First-principles data

Formula & Symmetry & Case & experimental value & Method & Remark & Static dielectric constant κ \\
\hline
RbLiSe & P4/nmm & -2.4% uniaxial strain along [100] & - & PBEsol & - & 8 \\
rock-salt CdS & - & - & CdS (P63mc): static permittivity = 9.02 (300 K, for shear acoustic mode) & HSE06 & - & 33 \\
tetragonal Cs2MgSnSe4 & I-42m & - & - & PBEsol & - & 8 \\
triclinic Ag3Zr2F14 & P-1 & - & - & r²SCAN and HSE06 & - & 8 \\
TlNaS & P4/nmm & - & - & PBEsol & - & 23 \\
trigonal CdZnSeS & P3m1 & - & - & r2SCAN & - & 10 \\
monoclinic CsCdInBr2Cl4 & C2 & - & - & r2SCAN & - & 6 \\
monoclinic InGaSe2 & P2_1/m & - & - & PBEsol & doubtful: it relaxed to a cell whose proportions differ from the given one's by over 8% & 18 \\
Na2MoO4 & Fd-3m & - & static permittivity = 4.1 (ceramic, microwave, 13.394 GHz) & HSE06 & - & 6 \\
tetragonal Li2MgGeS4 & I-4 & - & - & PBEsol & - & 7 \\
Ag3VO4 & C2/c & - & static permittivity = 13 (polycrystal, 92% dense, 298 K, AC impedance spectroscopy) & r2SCAN & - & 10 \\
triclinic Mg2MnMoO6 & P1 & - & - & r²SCAN+U and HSE06 & - & 19 \\
tetragonal PaBr4 & I4_1/amd & - & - & r²SCAN+rVV10 and HSE06 & has imaginary modes & 12 \\
SrSc2F8 & C2/m & - & - & r2SCAN & - & 12 \\
AlB4N5 & I-4m2 & -1.5% biaxial strain in the (001) plane & - & PBEsol & - & 9 \\
hexagonal GdTa7O19 & P-6c2 & - & - & r²SCAN and HSE06 & - & 38 \\